Computed values

At the r²SCAN level, ordered YSe0.5S0.5 [R-3m] shows a formation energy per atom of -2.2 eV/atom.

According to GGA-PBEsol, WBi2O6 [Pca2_1] has a formation energy per atom of -1.8 eV/atom. Experimentally, it has a formation enthalpy of -1441 kJ/mol (oxide-melt solution calorimetry).

At the r²SCAN level, InNiLa [Pnma] shows a formation energy per atom of -0.5 eV/atom.

According to r²SCAN, Ga3Ta5 [I4/mcm] has a formation energy per atom of -0.3 eV/atom. When it is measured, the formation enthalpy is -226.4 kJ/mol (powder, direct synthesis calorimetry at 1373 K).

At the SevenNet-0 (machine-learned potential) level, NaK2P [P6_3/mmc] shows a formation energy per atom of -0.3 eV/atom.

At the r²SCAN level, Sr2Mg3S5 [Cmc21] shows a formation energy per atom of -2.0 eV/atom.

According to PET-MAD-S 1.6 (machine-learned potential), Hf2C [P-3m1] has a formation energy per atom of -0.8 eV/atom.

At the r²SCAN+rVV10 level, InSrBr2Cl [P2_1/m] shows a formation energy per atom of -1.9 eV/atom.

At the r²SCAN level, AgZnCsSe2 [Cmme] shows a formation energy per atom of -0.9 eV/atom.

According to r²SCAN+D3(BJ), Rb2TeO2F4 [I4/m] has a formation energy per atom of -2.3 eV/atom.

At the r²SCAN+rVV10 level, C17H15NO4S [P-1] shows a formation energy per atom of -0.2 eV/atom.

According to r²SCAN+U, blythite (Mn5Si3O12) has a formation energy per atom of -2.5 eV/atom.

According to r²SCAN, ReP3 [Pnma] has a formation energy per atom of -0.4 eV/atom.

At the r²SCAN+rVV10 level, Na3Sr2NbSe6 [C2/m] shows a formation energy per atom of -1.5 eV/atom.

According to r²SCAN, Mo3Cu2TeS4 [P6/mmm] has a formation energy per atom of -0.2 eV/atom.

At the r²SCAN+rVV10 level, VSnTa2S8 [Pmm2] (remark: doubtful: it includes the strain energy of another functional's geometry) shows a formation energy per atom of -0.9 eV/atom.

At the HSE06 level, MnCr2PbSe6 [R3] (remark: doubtful: it includes the strain energy of another functional's geometry) shows a formation energy per atom of -0.6 eV/atom.

At the r²SCAN level, ordered Ba0.2Sr0.8H2 [R-3m] shows a formation energy per atom of -0.6 eV/atom.

According to r²SCANh, In14PdZnLa16O48 [P-1] has a formation energy per atom of -2.8 eV/atom.

At the r²SCAN level, RuK2Cl4F2 [C2/m] shows a formation energy per atom of -1.8 eV/atom.

According to r²SCAN, Mn2KS2 [I4/mmm] has a formation energy per atom of -0.8 eV/atom.

According to r²SCAN, CoHf2SrP4 [P2_1/m] has a formation energy per atom of -1.1 eV/atom.

At the r²SCAN level, LaLiZn2Al [Imm2] shows a formation energy per atom of -0.3 eV/atom.

According to r²SCAN, TaTi2La3O11 [Pmc2_1] has a formation energy per atom of -3.6 eV/atom.